In the laboratory, Zn2GeO4 (alloy, Fd-3m, 56 atoms per cell, synchrotron powder X-ray diffraction) shows a cell volume V of 583.1 Å³.

According to lab measurements, Na2SrVP2O9 (Pnma, 60 atoms per cell, diffraction) has a cell volume V of 723 Å³.

In the laboratory, ZrVGe (I4/mmm, 12 atoms per cell, powder X-ray diffraction) shows a cell volume V of 204.2 Å³.

According to lab measurements, MnP (Pnma, 8 atoms per cell, diffraction) has a cell volume V of 98.74 Å³.

According to lab measurements, Ba2ZnReO6 (Fm-3m, 40 atoms per cell, 300 K, synchrotron X-ray powder diffraction) has a cell volume V of 532.6 Å³.

In the laboratory, UIr3 (Pm-3m, Z = 1, diffraction) shows a cell volume V of 65.11 Å³.

In the laboratory, FeIn2S4 (inverse spinel, Fe/In mixed on 16d, Fd-3m, 56 atoms per cell, powder X-ray diffraction) shows a cell volume V of 1196 Å³.

In the laboratory, Cr2S3 (β (hR10), R-3, hexagonal axes, 30 atoms per cell) shows a cell volume V of 509.7 Å³.

According to lab measurements, KEr(MoO4)2 (orthorhombic layered, Pbcn, Z = 4, single crystal, 100 K, Pbcn setting, single-crystal XRD) has a cell volume V of 726.7 Å³.

According to lab measurements, NaUF6 (Fm-3m, Z = 4) has a cell volume V of 637.8 Å³.

In the laboratory, CaBi2 (Cmcm, 12 atoms per cell, diffraction) shows a cell volume V of 369.8 Å³.

In the laboratory, KC2O2N5H2 (P21/c, Z = 4, 293 K, diffraction) shows a cell volume V of 605.8 Å³.